According to lab measurements, CsNa2Be6B5O15 (C2, 58 atoms per cell, 293 K, diffraction) has a cell volume V of 651.8 Å³.
In the laboratory, Tl4Bi2S5 (Pnma, 44 atoms per cell, diffraction) shows a cell volume V of 1192 Å³.